At the HSE06 level, a (10-1)-oriented CaBiCuS3 surface (space group P2_1/m, monoclinic) (outermost layer Ca, subsurface S, from the bulk band edges) shows a surface ionization energy of 3.90 eV.
At the r2SCAN level, SrPt4B (space group P6/mmm, hexagonal) shows an asymmetry parameter of the electric field gradient at B of 0.00.
At the r2SCAN level, LaCu3Zn2 (space group P6/mmm, hexagonal) shows an absorption cross section per unit volume of a small sphere in water from 400 to 700 nm of 25 μm²/μm³ and an absorption cross section per unit volume of a small sphere in water from 700 to 1350 nm of 3.0 μm²/μm³.
At the r2SCAN level, a (130)-oriented Hf2ZrO surface (space group Cmmm, orthorhombic) shows a specific surface energy of 1.97 J/m2.
According to r2SCAN, Lu4Zr3O12 (space group P1) (remark: signs depend on the cell's orientation) has a frequency-doubling coefficient d22 of 0.89 pm/V, a frequency-doubling coefficient d12 of 0.74 pm/V, a frequency-doubling coefficient d31 of 0.52 pm/V, a frequency-doubling coefficient d33 of 0.44 pm/V, a frequency-doubling coefficient d16 of -0.36 pm/V and a frequency-doubling coefficient d11 of 0.25 pm/V.
At the r2SCAN level, HfY on amorphous Al2O3 (remark: a learned potential made the glass; this method failed a lab check: effective work function on HfO₂) shows an effective work function of 3.42 eV.
According to r2SCAN, Ti3Nb3Sn2 (space group Pmm2, orthorhombic) has a magnon energy bandwidth of 336 meV.
According to r2SCAN, Zn4Cd6SeSTe8 (space group P1, triclinic) (+0.5% biaxial strain in the (001) plane) has an orientationally averaged effective hole mass (harmonic average) of 0.235 mₑ, an energy relative to the unstrained structure of 0.230 meV atom⁻¹ and a mean in-plane stress (negative in compression) of 0.315 GPa.
At the r²SCAN+rVV10 level, CdInSbSe (space group R3m, rhombohedral) shows an elastic constant C11 of 78.8 GPa, an elastic constant C12 of 34.9 GPa, an elastic constant C13 of 30.8 GPa, an elastic constant C33 of 82.3 GPa, an elastic constant C44 of 15.8 GPa and an elastic constant C14 of -7.0 GPa.
At the r2SCAN level, TiCoPtCu (space group Pmmm, orthorhombic) shows a CIELAB lightness L* of 85, a CIELAB red-green coordinate a* of 0.00, a yellowness (b*) of 2 and a CIE 1976 a,b chroma of 2.
At the r2SCAN level, Y3Mg3PtGa2 (space group P-62m, hexagonal) (remark: metallic, and in good metals electrons carry most of the heat) shows a B/G ratio of 1.63, a vl of 4.81 km/s, a transverse speed of sound of 2.80 km/s, an average elastic wave velocity vm of 3.10 km/s, a Debye temperature TD of 329 K and a minimum lattice contribution to the thermal conductivity of 0.73 W m-1 K-1.
According to r²SCAN+U, Ca2NiTa2O8 (space group C2/c, monoclinic) has an absolute value of the spin moment μS at the Ni site (SOC included) of 1.73 μB and a net spin magnetic moment including spin–orbit interaction of 2.00 μB per formula unit.
When KPr(SO4)2 (P-1) is measured, the volume is 13.17 Å³/atom (diffraction). At the r2SCAN level, KPr(SO4)2 (space group P-1, triclinic) shows an atomic volume of 13.3 Å^3/atom.
At the r2SCAN level, CaZrIrO6 (space group P-31c, trigonal) shows a shear modulus of 49.4 GPa, a tensile modulus of 128 GPa, a transverse contraction ratio of 0.30, a theoretical density of 5.77 g/cm³, an incompressibility K of 92.6 GPa and a universal elastic anisotropy (AU) of 0.78.
According to PBEsol, Be2HgZn3Te6 (space group P3m1, trigonal) has a C13 of 30.11 GPa, a C33 of 105.6 GPa, a C44 of 20.60 GPa, a Poisson's ratio (Voigt–Reuss–Hill average) of 0.295, a polycrystalline P-wave velocity of 3.704 km/s and a transverse elastic wave velocity in the polycrystal of 1.998 km/s.
At the r2SCAN level, a neutral Te vacancy (site 1 of 4) in MgZn3S2Te2 (space group P3m1) (48-atom cell, from the pure elements) shows a formation energy of 3.27 eV.